According to r²SCAN shifted to the HSE06 gap, rhombohedral La₃EuHf₄O₁₄ (#166) has a refractive index n (λ → ∞) of 1.96, an optical permittivity ε_opt of 3.83, an index of refraction at 589 nm of 1.99, an optical anisotropy Δn in the long-wavelength limit of 0.008, a Δn(589 nm) of 0.017 and an Abbe's number of 34.

According to r²SCAN+rVV10, monoclinic KNiAs (#12) has an intraband plasma frequency of 2.03 eV, an RMS Fermi velocity of 2.68 ×10⁵ m/s, a ρλ of 35.1 ×10⁻¹⁶ Ω m², a ħω_p,min of 1.37 eV, a maximum Drude plasma frequency of 2.74 eV and a product of resistivity and electron mean free path along the most favourable axis of 23.1 ×10⁻¹⁶ Ω m².

According to DFT (PBEsol), tetragonal SrMg₂PtGe (#107) has a lowest zone-center optical phonon frequency (negative if imaginary) of 83.67 cm⁻¹, a phonon-limited in-plane resistivity ρ_ab at room temperature of 28.08 μΩ cm, a phonon resistivity ρ_ph parallel to c at room temperature of 8.638 μΩ cm, a total EPC strength λ of 0.304 and an electronic MFP λ_e (T = 300 K) of 10.99 nm.

According to DFT (LDA), Mo10B4AsP (I422) has an electronic density of states near the Fermi level (within about 0.4 eV) of 0.677 states/eV per atom.

According to G0W0 from r²SCAN, tetragonal Na₃MoO₄Cl (#129) (at the r2SCAN geometry) has a calculated bandgap energy of 7.57 eV.

According to r²SCAN+rVV10, beta-GaS (#194) has an ab-plane effective electron mass of 0.45 m_e and an effective electron mass in the c direction of 0.77 m_e.

At the DFT (r2SCAN) level, orthorhombic Ca₂AlRhO₅ (#36) shows an E_hull of 33 meV atom⁻¹, an E_coh of 5.67 eV per atom and a mass density of 4.70 g/cm^3.

According to r²SCAN shifted to the HSE06 gap, trigonal NiMnSe₂ (#164) has a calculated excess of the optical onset over the energy gap of 0.39 eV, a photon energy at which the direct absorption coefficient reaches 10 μm⁻¹ of 1.82 eV, an absorption coefficient at 589 nm from direct transitions of 26 per μm and an ideal PCE at 0.5 μm absorber thickness (direct transitions only) of 20.7 %.

In experiments on NiS2 (cubic pyrite, Pa-3), the band gap is 0.3 eV (300 K, optical studies). At the r²SCAN+DMFT at 600 K with a fixed double counting, paramagnetic level, NiS2 (Pnnm) (double counting: fixed, bands: r2scan, kelvin: 600) shows a charge gap of the paramagnetic DMFT solution of 0.0 eV, a maximum single-axis long-lived local moment of the paramagnetic phase from DMFT of 0.47 Bohr magnetons and a maximum instantaneous local moment along a single axis (DMFT) of 1.12 Bohr magnetons.

According to DFT (PBEsol), rhombohedral Hg₄ZnSe₂Te₃ (#160) (under biaxial strain of -2% in the (112̄0) plane) has a lowest zone-center optical phonon frequency (negative if imaginary) of 15.52 cm⁻¹.

According to DFT (r2SCAN), hexagonal TiCuAl (#189) has a Ti 3d orbital occupancy per atom of 3.0, an occupied Ti 3d band center relative to the Fermi level of -1.70 eV, a Cu 3d orbital occupancy per atom of 9.6, an occupied Cu 3d band center relative to the Fermi level of -3.87 eV, an Al 3p orbital occupancy per atom of 2.6 and an occupied Al 3p band center relative to the Fermi level of -3.26 eV.

According to DFT (r2SCAN), TiWC2 (R-3m) has a volume of 10.1 Å3/atom.

According to MACE-MPA-0 (machine-learned potential), monoclinic CaGa₂O₄ (#11) has a formation energy per atom of -2.34 eV per atom.

At the DFT (r2SCAN) level, tetragonal Ti₄PdAg (#123) shows a volume-normalized absorption cross section of a small nanosphere in water (400–700 nm) of 14 μm²/μm³ and a volume-normalized absorption cross section of a small nanosphere in water (700–1350 nm) of 3.8 μm²/μm³.

According to r²SCAN+rVV10, a magnesium thioaluminate/zirconium trisulfide heterobilayer has a binding energy per unit area of 14.19 meV Å⁻², an interlayer distance of 3.417 angstrom and an interface dipole of -0.034 eV.

According to r²SCAN+rVV10 with HSE06 band edges, the iron (110)/tetragonal zirconia-type hafnium oxide (101) interface has an electron injection barrier of 2.31 eV.

At the r²SCAN+U level, InUCl5 (C2/c) shows an E_hull of 101 meV atom⁻¹ and a mass density of 3.51 g/cm^3.

According to r²SCAN + spin-orbit coupling, CB electrons in orthorhombic Cu₃PSe₄ (#31) (remark: The undoped crystal's own electrons and holes change the coefficient by 10 μV/K or more up to 10¹⁸ per cm³ at 600 K and up to 10¹⁹ at 900 K, and the second set's often at heavier doping and lower temperature too. Those values hang on the gap, and on giving electrons and holes the same relaxation time. r2SCAN usually makes a gap too narrow. HSE06 gives these bands a gap of 1.02 eV) has a highest power factor normalised by the relaxation time at room temperature of 8.9 ×10¹⁰ W/(m K² s), a highest power factor normalised by the relaxation time at 600 K of 26 ×10¹⁰ W/(m K² s) and a highest power factor normalised by the relaxation time at 900 K of 39 ×10¹⁰ W/(m K² s).

At the DFT (r2SCAN) level, tetragonal Ca₂Al (#139) shows a λ at the reflectance dip of 470 nm and a reflectance at the dip of 41 %.

According to DFT (r2SCAN), orthorhombic Ca₂Au₃Al₅ (#36) has an intraband plasma frequency of 4.10 eV, an RMS Fermi velocity of 6.00 ×10⁵ m/s, a ρλ of 18.2 ×10⁻¹⁶ Ω m², a ħω_p,min of 2.28 eV, a maximum Drude plasma frequency of 5.34 eV and a product of resistivity and electron mean free path along the most favourable axis of 11.2 ×10⁻¹⁶ Ω m².

At the r²SCAN+U+rVV10 level, triclinic NaMo₆Cl₁₃(001) surface (#2) (top layer Na, then Cl, from the bulk band edges) shows a surface electron affinity (EA) of 3.20 eV.

At the DFT (r2SCAN) level, trigonal Al₂WO₆ (#162) (absolute temperature 600 K) shows a lattice contribution to the thermal conductivity along a within one grain of size 100 nm of 7.1 W/mK, a b-axis κ_ph within one 100 nm crystallite of 7.1 W/mK and a κ_L along c in a single 100 nm grain of 7.7 W/mK.

According to r²SCAN + spin-orbit coupling, holes in Ba3SiS5 (I4/mcm) has a thermoelectric power (TEP) at 900 K with doping of 1e+18 per cubic centimetre of 714 μV/K, a thermoelectric power (TEP) at 900 K with doping of 1e+19 per cubic centimetre of 516 μV/K, a thermoelectric power (TEP) at 900 K with doping of 1e+20 per cubic centimetre of 322 μV/K and a thermoelectric power (TEP) at 900 K with doping of 1e+21 per cubic centimetre of 148 μV/K.

According to hybrid DFT (HSE06), rhombohedral Cs₃Zr₇BCl₂₀(0001) surface (#167) (top layer 5 Cl (out of ZrCl₁₂), then 3 Zr, Cs₃BCl₆, Cl, 3 Zr and ZrCl₁₂, from the bulk band edges) has a surface electron affinity (EA) of 3.80 eV.

According to r²SCAN shifted to the HSE06 gap, KYMo2O8 (Pbcn) has a refractive index n (λ → ∞) of 1.94, an optical permittivity ε_opt of 3.77, an index of refraction at 589 nm of 1.99, an optical anisotropy Δn in the long-wavelength limit of 0.018, a Δn(589 nm) of 0.016 and an Abbe's number of 30.

According to DFT (r2SCAN), tetragonal Mn₂CoB₂ (#127) has a bulk modulus B_0 of 221 GPa.

According to DFT (r2SCAN), Cl in an interstitial position (Clᵢ) in hexagonal Sc₃GeN₂ (#194) (remark: with one Ge atom pushed out of its site) has a ΔV on adding one Cl atom of 17.3 Å3.

At the r²SCAN+U level, orthorhombic MnGeO₄ (#65) shows a nearest-neighbour Ge–O distance of 1.87 angstrom and a nearest-neighbour Mn–O distance of 1.88 angstrom.

According to hybrid DFT (HSE06), N on As's site next to N on As's site in zinc-blende GaAs (F-43m) (remark: shallow levels aren't counted) has an only thermodynamically stable charge state of 0 e.

At the r²SCAN+rVV10 level, monoclinic KLaGeS₄ (#4) shows a K-site V_zz of 0.81 ×10²¹ V/m², an electric field gradient asymmetry η at the potassium nucleus of 0.31, an unsigned quadrupole coupling constant (QCC) of K of 1.19 MHz, a frequency of the uppermost K NQR line of 0.603 MHz, a La-site V_zz of -7.47 ×10²¹ V/m² and an electric field gradient asymmetry η at the lanthanum nucleus of 0.67.

According to r²SCAN+D3(BJ)-ATM, orthorhombic Lu₂InGaN₄ (#38) has a formation energy per atom of -1.01 eV per atom.

At the r²SCAN+rVV10 level, monoclinic Ta₂Te₂Se (#12) shows a G-modulus of 30.6 GPa, a Young's modulus of 75.4 GPa, a Poisson's ratio of 0.23, a mass density of 9.28 g/cm^3, a K of 37.1 GPa and a universal anisotropy of 5.3.